Calculated properties

Y₃Zr₃TaN₈ in R3̄m by r2SCAN -> Y 4d PDOS at EF (states/eV/Y atom) 0.24, Zr 4d PDOS at EF (states/eV/Zr atom) 0.35, Ta 5d PDOS at EF (states/eV/Ta atom) 0.13, N 2p PDOS at EF (states/eV/N atom) 0.057
C12H16Cl4N2Pd in C2/m by r2SCAN+rVV10 -> EFG tensor eigenvalue Vzz for N 1.93 ×10²¹ V/m², asymmetry parameter η of the N EFG tensor 0.61, N quadrupolar coupling magnitude 0.954 MHz, highest zero-field quadrupole resonance frequency of the N nuclei 0.860 MHz, EFG tensor eigenvalue Vzz for Cl 17.8 ×10²¹ V/m², asymmetry parameter η of the Cl EFG tensor 0.08
(121̄) ScNiPd₄Pt₈ surface in P1̄ by r2SCAN (remark: on (12−1), O next to Pd and Sc, H to Pt) -> energy of dissociatively adsorbed H₂O with adjacent fragments, using the r²SCAN functional -1.33 eV
AsSeBr in P6₃mc by r2SCAN+D3(BJ) -> V/N 25.7 Å³ per atom
CaZr₄Se₈ in R3̄m by r2SCAN+rVV10 -> ε2^inter(3 eV) 3.5, ε2^inter(5 eV) 8.8
Pm-3m LaB6(111) on P-3m1 La2O3(0001), fit 2 by r2SCAN+rVV10 with HSE06 band edges (remark: this method failed a lab check: a barrier's change between two metals on one substrate) -> n-SBH 1.74 eV, p-SBH 3.54 eV
crystalline MoAlC₂ in contact with amorphous HfO₂, with 2 O/nm² at the interface by r2SCAN (remark: a learned potential made the glass; this method failed its lab check) -> eWF 3.973 eV
CsNiCl₃ in P6₃/mmc by r2SCAN+U+rVV10 -> K0 23 GPa; vs experimental value: bulk modulus 22 GPa (295 K, from ultrasonic elastic constants)
Zn₃ScAlO₆ in R3m by r2SCAN -> NLO coefficient d_powder 0.93 pm/V, largest second-harmonic generation d coefficient for all-parallel polarisations 1.16 pm/V, Miller δ 0.042 pm/V
ordered PtS₀.₇₅Se₁.₂₅ in Cm, 2D form, 1 layer by HSE06+D3 -> mean nearest-neighbour (NN) spacing 2.428 Å, distance between the outermost atomic planes 2.763 Å, lattice parameter along the a axis 3.613 Å, b-axis length 12.51 Å
LiSbSe₂ in R3̄m by PET-OMat-S (machine-learned potential) -> single-crystal elastic constant C44 19.29 GPa, νH 0.261, longitudinal wave velocity of the polycrystalline aggregate 3.678 km/s, aggregate shear-wave velocity VS 2.093 km/s, elastic-constant Debye temperature TD 241.8 K
LaZnSbO in P4/nmm, at 300 K by r2SCAN -> median heat-carrier speed in the most thermally conductive direction 1.8 km/s, median heat-carrier lifetime in the most thermally conductive direction 7.2 ps